With DFT (r2SCAN), we obtain for AlEuF5 (space group C2/m) (remark: the magnetic order is undecided) a net magnetization of 1.00 μ_B/atom.

As measured, SrAl2O4 (P21) has a volume of 13.71 Å³/atom (diffraction). Calculations on strontium aluminate (space group R-3) with DFT (r2SCAN) yield a mean atomic volume of 14.4 Å³/atom.